formula, space group, system, measured, theory, remark, result
WCrNi6, Pmm2, -2% uniaxial strain along [010], -, vdW-DF2, -, density of states within about 0.4 eV of the Fermi level 0.894 states/eV per atom; largest spin moment on one atom 1.011 μB
"film of face-centered cubic Pt(100) on orthorhombic PbCl2(001), fit 3", -, -, -, r2SCAN+rVV10, -, shortest distance across 2.37 Å; interface dipole 1.14 eV
LiPdRhF6, P-31c, -, -, DFT-r2SCAN, -, distance to the next valence band of its spin 0.00 eV
rhombohedral β-CuSCN, -, valence-band holes, -, HSE06 with spin–orbit coupling, -, Seebeck coefficient at 300 K (doping 1e+18 per cm³) 540 μV/K; Seebeck coefficient at 300 K (doping 1e+19 per cm³) 344 μV/K; Seebeck coefficient at 300 K (doping 1e+20 per cm³) 163 μV/K; Seebeck coefficient at 300 K (doping 1e+21 per cm³) 44 μV/K
Mo2ZrS8, P-3m1, -, -, GFN1-xTB (tight binding), -, volume 24.1 Å³/atom
CaAu2Bi2, P21/m, -, -, r2SCAN+rVV10, -, mean Bader charge (Ca) 1.45 e; mean Bader charge (Au) -0.76 e; mean Bader charge (Bi) 0.04 e
W2N, P63/mmc, "(10-11) surface plane, N termination above W", -, DFT-r2SCAN, -, surface energy 3.27 J/m2
PaBiBa2O6, Fm-3m, -, -, DFT-r2SCAN, -, r2SCAN gap without the coupling 2.50 eV
Ag2GeSiS4, Pmn21, -, -, DFT-r2SCAN, -, electronic permittivity 7.30; ionic permittivity 15.2; refractive index 2.70; birefringence 0.560; reflectance below the gap 0.211; electronic polarisability 28.2 Å³ per formula unit
LN-type TiZnO3, -, "titanium antisite on the zinc site, at the defect's most favorable μ limit", -, r2SCAN with HSE06 band edges, further charges may be stable, formation energy with Fermi level at valence band top (charge +2) -6.27 eV; formation energy with Fermi level at valence band top (charge +1) -2.77 eV
Si3C, P3m1, -, -, SOGGA, -, density of states within about 0.4 eV of the Fermi level 0.285 states/eV per atom
Zn4Pt3La2Mg, C222, "aluminum incorporated on the zinc sublattice (site 1 of 3), on 1 of 12 sublattice sites", -, r2SCAN+SOC, doubtful: it includes the strain energy of another functional's geometry, substitution energy -0.60 eV
Cs2AgZnS5C5N5, Pmn21, -, -, DFT-r2SCAN, -, electron density of states mass 1.8 m_e; effective density of conduction states at 300 K 6.2e+19 per cm³; distance to the next conduction band 0.00 eV; hole mass 1.5 m_e; hole density of states mass 5.0 m_e; effective density of valence states at 300 K 2.8e+20 per cm³
ZrSe2I2, C2/m, -, -, r2SCAN+rVV10 shifted to the HSE06 gap, -, refractive index at 589 nm (perpendicular to the ab plane) 2.70; refractive index at 589 nm (along a) 2.97; refractive index at 589 nm (along b) 3.46
B2 AlIr, Pm-3m, +2.25% isotropic strain within the (110) plane, -, DFT-PBEsol, -, lowest optical phonon at the zone centre (negative if imaginary) 240.8 cm⁻¹
La4Ge2Sb, I-42d, -, -, DFT-r2SCAN, -, field gradient Vzz (La) -6.03 ×10²¹ V/m²; field gradient's asymmetry (La) 0.74; quadrupole coupling size (La) 30.0 MHz; highest NQR line (La) 6.06 MHz; field gradient Vzz (Ge) 4.59 ×10²¹ V/m²; field gradient's asymmetry (Ge) 0.80
α-Co2Si(001) contact on rhombohedral InSe(0001), -, -, -, r2SCAN+rVV10 with HSE06 band edges, this method failed a lab check: a barrier's change between two metals on one substrate, electron barrier 0.577 eV; hole barrier 0.547 eV
Zn2HgCdS4, R3m, -, -, PET-MAD-S 1.6+D3(BJ) (machine-learned potential), -, lowest optical phonon at the zone centre (negative if imaginary) 21.99 cm⁻¹; mean lattice thermal conductivity at 300 K 1.230 W/(m K); lattice thermal conductivity across the c axis at 300 K 1.653 W/(m K); lattice thermal conductivity along the c axis at 300 K 0.385 W/(m K); mean lattice thermal conductivity at 300 K with a single isotope of each element 1.254 W/(m K)
MgNi2O3, Immm, -, -, r2SCAN+rVV10, -, formation energy -1.82 eV/atom
MoCaSr2O6, Pmmn, "(001) surface plane, a half-occupied layer of O termination above 2 Sr, from the bulk band edges", -, DFT-r2SCAN, -, surface ionization energy 6.01 eV
"SiCaOxNy glass (Si:Ca = 93:7, O:N = 49:51)", -, -, -, r2SCAN with HSE06's shift, a learned potential made the glass, calculated Tauc gap 5.148 eV; refractive index at 633 nm 1.778
Ni5Pt2, C2/m, "(100) surface, ending in half a plane of Ni over Ni and Ni", -, DFT-r2SCAN, -, outer atoms move out from slab middle (Ni) -0.18 Å
YGaSn2, P4/mmm, -, -, DFT-r2SCAN, -, states at the Fermi level per eV per atom of its element (Y 4d) 0.37; states at the Fermi level per eV per atom of its element (Ga 4s) 0.055; states at the Fermi level per eV per atom of its element (Ga 4p) 0.20; states at the Fermi level per eV per atom of its element (Sn 5s) 0.066; states at the Fermi level per eV per atom of its element (Sn 5p) 0.29
SnAl2GaCo4, Pmmm, -, -, DFT-r2SCAN, -, mean distance from Sn to its 8 nearest neighbours 2.567 Å
Pd17Ca2, R-3m, -, -, DFT-r2SCAN, -, "electrons per atom (filled shells, Pd 4d) 9.3; band centre from the Fermi level (filled shells, Pd 4d) -2.48 eV"
Sb8Te9, R-3m, dilute-limit Bi incorporation, -, r2SCAN+rVV10, it replaces Sb; with a chemical potential of -0.02 eV for the replaced atom, heat of solution from its element -0.34 eV
Mo3Zn2O8, P63mc, -, "volume = 11.00 Å³/atom (18 K, diffraction)", revTPSS, -, volume 11.1 Å³/atom
MgS, P4mm, (110) surface, -, DFT-r2SCAN, -, surface energy 0.48 J/m2
AuRb2Sb, Cmcm, antimony-121 Mössbauer spectra, -, r2SCAN+rVV10, -, isomer shift against InSb (Sb) 1.01 mm/s; quadrupole coupling (Sb) 6.15 mm/s; field gradient Vzz (Sb) -14.0 ×10²¹ V/m²; field gradient's asymmetry (Sb) 0.04
Tl2C2O4, P21/c, -, -, DFT-r2SCAN, -, hole mass (at 16° from [10−1]) 1.1 m_e; hole mass (at 16° from [101]) 2.1 m_e; hole mass (along b) 3.4 m_e
Ni2MnCr, I-4m2, -, -, DFT-r2SCAN, -, permittivity at 633 nm (ε1) 8.9; permittivity at 633 nm (ε2) 32
AlB2-type HfB2, P6/mmm, -, -, DFT-r2SCAN, -, "rms displacement at 298 K (Hf, c) 0.043 Å; rms displacement at 298 K (Hf, perpendicular to c) 0.041 Å; rms displacement at 298 K (B, c) 0.061 Å; rms displacement at 298 K (B, perpendicular to c) 0.055 Å"